DFT results

formula & symmetry & theory & result & observed \\
\hline
Ba4B11O20F & Cmc2_1, #36 & optB86b-vdW & a-axis length 18.878 Å; unit-cell edge length b 10.679 Å; lattice constant c 8.621 Å & a = 18.811, b = 10.715, c = 8.603 Å (296 K, diffraction, on the paper's own axes) \\
ordered Mg0.5Zn0.5SiAs2 & I-4, #82 & HSE06+SOC & S_undoped(900 K) -280 μV/K & - \\